We ran r2SCAN on Rb<sub>4</sub>I<sub>3</sub>BrF<sub>4</sub> (space group Amm2, no. 38) (uniaxial [001] strain of +1.5%) and found that its calculated smallest direct gap is 1.961 eV. When Y<sub>4</sub>ZrP<sub>5</sub> (space group I4/mmm, no. 139) is calculated with r2SCAN, the mean Bader charge (Y) is 1.83 e, the mean Bader charge (Zr) is 1.86 e and the mean Bader charge (P) is -1.83 e. When Pb<sub>2</sub>CoO<sub>2</sub>Cl<sub>2</sub> (space group I4/mmm, no. 139) is calculated with optB88-vdW, the net moment is 0.34 μB per atom. When SrAg<sub>2</sub>GeSe<sub>2</sub>S<sub>2</sub> (space group C2, no. 5) is calculated with r2SCAN (remark: signs depend on the cell's orientation), the piezoelectric stress coefficient (e14) is -0.09 C/m², the piezoelectric stress coefficient (e16) is -0.04 C/m², the piezoelectric stress coefficient (e21) is -0.06 C/m², the piezoelectric stress coefficient (e22) is 0.30 C/m², the piezoelectric stress coefficient (e23) is 0.09 C/m² and the piezoelectric stress coefficient (e25) is -0.28 C/m². We ran Boltzmann equation in r²SCAN on AgZn<sub>2</sub>AlO<sub>4</sub> (space group I-42m, no. 121) and found that its share of the lattice thermal conductivity that is tunnelling between modes at 300 K by the Boltzmann equation in r2SCAN is 5.21 %, its ratio of the best direction's lattice thermal conductivity to the worst's at 300 K by the Boltzmann equation in r2SCAN is 1.24, its lattice thermal conductivity in its worst direction at 300 K by the Boltzmann equation in r2SCAN is 3.66 W/(m K), its mean width of the phonons, as a share of their frequency, at 300 K by the Boltzmann equation in r2SCAN is 2.39 % and its mean lattice thermal conductivity in r2SCAN at 300 K is 4.3 W/(m K). We ran r²SCAN+rVV10 with HSE06 band edges on P-3m1 Co2AlSi2(11-20) on P-4m2 Ga2AsP(100) [zincblende (110)], fit 2 (remark: this method failed a lab check: a barrier's change between two metals on one substrate) and found that its electron barrier is 0.985 eV and its hole barrier is 0.774 eV. We ran PET-MAD-S 1.6 (machine-learned potential) on Nb<sub>4</sub>CN<sub>2</sub> (space group I-4m2, no. 119) and found that its elastic constant C44 is 66.73 GPa, its Poisson's ratio (Hill average) is 0.317, its longitudinal speed of sound in a polycrystal is 6.818 km/s, its transverse speed of sound in a polycrystal is 3.531 km/s and its elastic Debye temperature is 510.5 K. We ran r2SCAN on Pt5Cu3Zn (space group P-3m1) and found that its volume is 14.0 Å³ per atom. We ran r2SCAN on Ca<sub>2</sub>CuN (space group Cmcm, no. 63) and found that its volume is 19.1 Å³ per atom. We ran r²SCAN+U+rVV10 on CrVO<sub>2</sub>Cl<sub>2</sub> (space group Pmm2, no. 25) and found that its hole mass (along a) is 2.4 m_e, its hole mass (along b) is 17 m_e and its hole mass (along c) is 35 m_e. We ran r2SCAN on Zn(AsF<sub>6</sub>)F (space group Imma, no. 74) and found that its electrons per atom (filled shells, F 2p) is 5.6 and its band centre from the valence band top (filled shells, F 2p) is -3.01 eV. We ran r2SCAN on Mg<sub>2</sub>Cu<sub>3</sub>Al (space group P6<sub>3</sub>/mmc, no. 194) and found that its field gradient Vzz (Mg) is -0.20 ×10²¹ V/m², its field gradient's asymmetry (Mg) is 0.00, its quadrupole coupling size (Mg) is 0.953 MHz, its highest NQR line (Mg) is 0.286 MHz, its field gradient Vzz (Cu) is -4.11 ×10²¹ V/m² and its field gradient's asymmetry (Cu) is 0.69. When Bi<sub>2</sub>MgSe<sub>4</sub> (space group Fd-3m, no. 227) is calculated with r²SCAN+rVV10, the energy above hull is 56 meV/atom, the cohesive energy is 3.21 eV/atom, the density is 6.14 g/cm³ and the formation energy with spin-orbit coupling is -0.590 eV/atom. We ran r²SCAN+rVV10 on rock salt lanthanum antimonide (space group Fm-3m, no. 225) and found that its calculated band gap with spin-orbit coupling is 0.00 eV. When it is measured, the band gap is 0 eV (NaCl type, a metal, no gap). We ran r2SCAN on cesium tin fluoride (space group Pnma, no. 62) and found that its energy above hull is 10 meV/atom, its cohesive energy is 4.02 eV/atom, its density is 4.58 g/cm³ and its formation energy with spin-orbit coupling is -2.699 eV/atom. When P31c Si3N4(10-10) on R-3 MgTiO3(01-12) is calculated with r²SCAN+rVV10, the work of separation is 2.33 J/m², the shortest distance across is 1.60 Å and the interface dipole is 0.848 eV. When La<sub>3</sub>CoNi (space group C2/m, no. 12) is calculated with r2SCAN, the resistivity times mean free path along worst axis is 29.2 ×10⁻¹⁶ Ω m² and the spin polarisation of current is 9 %. We ran r2SCAN on Mg<sub>4</sub>In (space group I4/m, no. 87) and found that its elastic constant (C11) is 70.2 GPa, its elastic constant (C12) is 29.1 GPa, its elastic constant (C13) is 28.5 GPa, its elastic constant (C33) is 74.6 GPa, its elastic constant (C44) is 23.1 GPa and its elastic constant (C66) is 19.0 GPa. We ran r2SCAN on Cu<sub>2</sub>CdSiTeSe<sub>3</sub> (space group Cm, no. 8) (remark: signs depend on the cell's orientation) and found that its piezoelectric stress coefficient (e11) is -0.01 C/m², its piezoelectric stress coefficient (e12) is -0.02 C/m², its piezoelectric stress coefficient (e13) is -0.05 C/m², its piezoelectric stress coefficient (e15) is 0.14 C/m², its piezoelectric stress coefficient (e24) is -0.14 C/m² and its piezoelectric stress coefficient (e26) is -0.02 C/m². When CaBiS<sub>3</sub> (space group C2/m, no. 12) (in the unit cell of CaBiSe<sub>3</sub>) is calculated with PET-OMAD-S (machine-learned potential), the lowest optical phonon at the zone centre (negative if imaginary) is -54.39 cm⁻¹. When Sr4CoNbO8 (space group Cmmm) (at 300 K) is calculated with r²SCAN+U, the frequency below which heat is carried in 100 nm grains (50%) is 93 cm-1 and the frequency below which heat is carried in 100 nm grains (90%) is 375 cm-1. When Y2CuAl (space group Fm-3m) is calculated with r2SCAN, the electrons per atom (filled shells, Y 4d) is 2.1, the band centre from the Fermi level (filled shells, Y 4d) is -1.97 eV, the electrons per atom (filled shells, Cu 3d) is 9.7, the band centre from the Fermi level (filled shells, Cu 3d) is -2.89 eV, the electrons per atom (filled shells, Al 3p) is 2.6 and the band centre from the Fermi level (filled shells, Al 3p) is -1.71 eV. When In3Ga2AsP4 (space group R3m) is calculated with OFR2, the calculated band gap is 0.27 eV. When Na<sub>3</sub>Pb<sub>2</sub>PaSe<sub>6</sub> (space group C2/m, no. 12) is calculated with r²SCAN+rVV10, the electrons per atom (filled shells, Pb 6s) is 1.9, the band centre from the valence band top (filled shells, Pb 6s) is -6.67 eV, the electrons per atom (filled shells, Pb 6p) is 1.6, the electrons per atom (filled shells, Pa 6d) is 2.8, the electrons per atom (filled shells, Pa 5f) is 1.7 and the band centre from the valence band top (filled shells, Pa 5f) is -1.17 eV. We ran r2SCAN on the (411) TbAgAs<sub>2</sub> surface (space group Pnma, no. 62) (outermost layer As, subsurface As and Tb<sub>2</sub>Ag<sub>2</sub>As<sub>2</sub>) and found that its tensile surface stress averaged over directions is 1.3 N/m. When Zr<sub>2</sub>V<sub>3</sub>Mo (space group R-3m, no. 166) is calculated with r2SCAN, the field gradient Vzz (Zr) is 5.42 ×10²¹ V/m², the field gradient's asymmetry (Zr) is 0.06, the quadrupole coupling size (Zr) is 23.1 MHz, the highest NQR line (Zr) is 6.92 MHz, the field gradient Vzz (V) is 2.35 ×10²¹ V/m² and the field gradient's asymmetry (V) is 0.34. When Cs<sub>2</sub>CdGe<sub>3</sub>Se<sub>8</sub> (space group P2<sub>1</sub>2<sub>1</sub>2<sub>1</sub>, no. 19) is calculated with revPBE+D3, the volume is 30.3 Å³ per atom. As measured, it has a volume of 31.10 Å³/atom (293 K, diffraction). When Ti<sub>6</sub>Ir<sub>5</sub>Zn (space group C2/m, no. 12) is calculated with r2SCAN, the elastic constant (C46) is 15.0 GPa. We ran r2SCAN on Na5Tb4Si4O16F (space group I-4) (remark: signs depend on the cell's orientation) and found that its second-harmonic coefficient (d31) is -0.14 pm/V and its second-harmonic coefficient (d14) is -0.01 pm/V. We ran r²SCAN+U and HSE06 on Sr<sub>3</sub>LaMnCrO<sub>8</sub> (space group Amm2, no. 38) and found that its largest longitudinal e is 0.38 C/m², its largest longitudinal d is 1.7 pC/N, its largest shear d is 2.7 pC/N, its size of hydrostatic d is 0.6 pC/N, its largest longitudinal g is 12.9 mV m/N and its largest thickness coupling k2 is 0.4 %. We ran r²SCAN + SOC on n-type conduction in Sc<sub>2</sub>WO<sub>6</sub> (space group P4<sub>2</sub>/mnm, no. 136) and found that its Seebeck coefficient at 300 K (doping 1e+18 per cm³) is -663 μV/K, its Seebeck coefficient at 300 K (doping 1e+19 per cm³) is -465 μV/K, its Seebeck coefficient at 300 K (doping 1e+20 per cm³) is -269 μV/K and its Seebeck coefficient at 300 K (doping 1e+21 per cm³) is -89 μV/K. We ran r²SCAN with HSE06 band edges on aluminum on the indium site in InAl<sub>3</sub>As<sub>4</sub> (space group P-43m, no. 215) (in the growth limit that most favours this defect) and found that its formation energy with Fermi level in mid gap is -0.06 eV.